First-principles data

Compound	Space group	System	measured	Theory	Volume [Å^3/atom]
fluorite-type cobalt disilicide	Fm-3m	at 2 GPa	CoSi2 (Fm-3m) at ambient pressure: volume = 12.87 Å³/atom (diffraction)	r2SCAN	12.4
WN	C2/m	-	WN (P-6m2): volume = 10.23 Å³/atom (diffraction)	vdW-DF-cx	10.9